## KSbS2 [P-3m1]
DFT-HSE06 results
calculated smallest direct gap: 1.939 eV
hole effective mass mh* harmonically averaged over directions: 0.917 m0
Hill shear modulus: 23.94 GPa
E_Hill: 60.70 GPa
elastic stiffness c11: 80.39 GPa
elastic stiffness c12: 29.61 GPa
experiment: KSbS2 (C2/c): band gap = 1.67 eV (polycrystal, 300 K, database entry flagged as not calculated)